Simulation summary

When cubic RaBaTh$_2$O$_6$ (Fm$\bar{3}$m) is calculated with HSE06 hybrid DFT, the calculated minimum direct band gap is 4.49 eV, the D$_{calc}$ is 8.00 g/cm^3 and the energy relative to competing phases is 78 meV per atom.
We ran GGA-PBEsol on rutile NiF$_2$ (P4$_2$/mnm) ((001) in-plane biaxial strain of -2.4%) and found that its strain along the (001) plane normal is 2.295 %.
When Pa2C2O (P-3m1) is calculated with r2SCAN meta-GGA, the formation energy per atom is -1.3 eV/atom.
We ran r2SCAN meta-GGA on trigonal Zr$_2$NbCN$_2$ (P$\bar{3}$m1) and found that its ρλ figure of merit for c-axis transport is 12.57 10⁻¹⁶ Ω m².
We ran r2SCAN meta-GGA on monoclinic S$_2$N$_2$ (P2$_1$/c) and found that its D$_{calc}$ is 2.17 g/cm^3, its energy relative to competing phases is 740 meV per atom and its cohesive energy E$_c$ is 3.14 eV/atom. In the lab, it shows a density of 2.22 g/cm³.
We ran PBE+D3(BJ) on a sheet of In2SeS (P3m1) (3 layers) and found that its energy of cleavage is 0.3 J/m².
We ran GGA-PBEsol on tetragonal ZrAl (P4/mmm) and found that its K$_0$ is 111 GPa.
When monoclinic SrMn(PO$_4$)$_2$ (C2/c) is calculated with r2SCAN+U, the D$_{calc}$ is 3.75 g/cm^3 and the energy relative to competing phases is -15 meV per atom.
When orthorhombic CdFeF$_5$ (Immm) is calculated with r2SCAN meta-GGA, the maximum atomic magnetic moment μ$_{max}$ is 3.98 μB, the saturation magnetisation μ_0M_s is 0.00 T and the magnetic energy difference ΔE = E$_{other}$ − E$_{FM}$ (lowest-energy other order) is -84 meV per magnetic atom.
We ran r2SCAN meta-GGA on Al2Zr3Te8Cl2 (P-3m1) and found that its volume is 33 Å³/atom.
When epsilon-NbN (P6$_3$/mmc) is calculated with GGA-PBE, the volume is 11 Å³/atom. Experiment gives NbN (Fm-3m) a volume of 10.50 Å³/atom (diffraction).
We ran r2SCAN meta-GGA on monoclinic BaTiGeO$_5$ (C2/c) and found that its D$_{calc}$ is 5.15 g/cm^3 and its cohesive energy E$_c$ is 5.90 eV/atom.
We ran HSE06 hybrid DFT on tetragonal Zr$_2$FeNiSb$_2$ (I$\bar{4}$2d) and found that its calculated minimum direct band gap is 1.55 eV.
We ran DD-r2SCANH with spin-orbit coupling on MgHfN2 (R-3m) and found that its calculated bandgap energy is 2.4 eV.
When hexagonal AgAlO$_2$ (P6$_3$/mmc) (at 8 GPa) is calculated with GGA-PBEsol, the frequency of the lowest Γ-point optical mode (negative values denote imaginary frequencies) is 40.84 1/cm, the directionally averaged lattice thermal conductivity κ$_L$ at 300 K is 59.42 W/m·K, the κ$_{ph}$(300 K) perpendicular to the c axis is 65.48 W/m·K, the κ$_L$ along the c axis at 300 K is 47.30 W/m·K and the average κ$_L$ at 300 K (isotopically pure) is 60.22 W/m·K.
When AgC5N6H3 (P21/c) is calculated with r2SCAN+D4, the volume is 10 Å³/atom. As measured, it has a volume of 10.72 Å³/atom (273 K, diffraction).
We ran GGA-PBE on the (010) surface of monoclinic CoFe (P2$_1$/m) (12.0-Å-thick slab) and found that its calculated bandgap energy is 0.0 eV. In the lab, bulk CoFe (phase not stated) shows a band gap of 0 eV (metallic, no gap).
We ran rev-vdW-DF2 on hexagonal BaAs$_4$O$_6$S (P6/mmm) and found that its formation energy per atom is -1.5 eV/atom.
When CsBiHgSe3 (Cmcm) is calculated with r2SCAN+rVV10, the lowest Γ-point optical vibrational wavenumber is -12 1/cm and the top of the phonon spectrum at Γ with the LO–TO correction applied is 187 1/cm.
When CaMgCu (Pnma) is calculated with r2SCAN meta-GGA, the volume is 23 Å³/atom.
We ran PBEsol+D3 on cubic CsSrCl3 (Pm-3m) and found that its reciprocal of the direction-averaged inverse hole effective mass is 1.966 m_e.
We ran HSE06 hybrid DFT on monoclinic Cd$_3$AsI$_3$ (Pm) and found that its calculated bandgap energy is 1.9 eV.
We ran GGA-PBEsol on tetragonal CaCo$_2$Ge$_2$ (I4/mmm) and found that its electronic DOS in a window of about ±0.2 eV centered on the Fermi energy is 0.457 states/eV per atom, its polycrystalline shear modulus in the Voigt-Reuss-Hill approximation is 67.09 GPa, its VRH Young's modulus is 166.9 GPa, its elastic stiffness constant C$_{11}$ is 197.9 GPa, its elastic stiffness constant C$_{12}$ is 71.89 GPa and its elastic stiffness constant C$_{13}$ is 69.91 GPa.
When TaWNbRu (F-43m) is calculated with MACE-MPA-0 (machine-learned potential), the frequency of the lowest Γ-point optical mode (negative values denote imaginary frequencies) is 132.8 1/cm.
We ran DFT-LDA on CaF2-type NiSi$_2$ (at 2 GPa) and found that its electronic DOS in a window of about ±0.2 eV centered on the Fermi energy is 0.288 states/eV per atom and its average Fermi velocity is 6.628 10⁵ m/s.
When orthorhombic NaAuTe (Cmcm) is calculated with r2SCAN+rVV10, the calculated bandgap energy is 1.7 eV.
When HfNiGe (F-43m) is calculated with GGA-PBE, the K$_0$ is 143 GPa.
When orthorhombic SiSn (Imm2) is calculated with GGA-PBE, the volume is 30 Å³/atom.
When cubic Mg$_3$InC (Pm$\bar{3}$m) is calculated with PET-OMat-S (machine-learned potential), the longitudinal sound velocity v$_l$ (polycrystalline) is 5.479 km/s, the isotropic aggregate V$_S$ is 3.133 km/s and the Debye temperature from elastic wave velocities is 393.9 K.
We ran r2SCAN meta-GGA on tetragonal TiIr$_3$ (I4/mmm) and found that its formation energy per atom is -0.6 eV/atom.
When rhombohedral CsGeCl$_3$ (R3m) is calculated with r2SCAN meta-GGA, the D$_{calc}$ is 3.17 g/cm^3, the energy relative to competing phases is -24 meV per atom and the cohesive energy E$_c$ is 3.21 eV/atom. In the lab, CsGeCl3 (hexagonal) shows a density of 3.15 g/cm³ (298 K).
We ran r2SCAN+rVV10 on 1T-Gd$_2$CBr$_2$ and found that its energy of exfoliation is 14.7 meV Å⁻².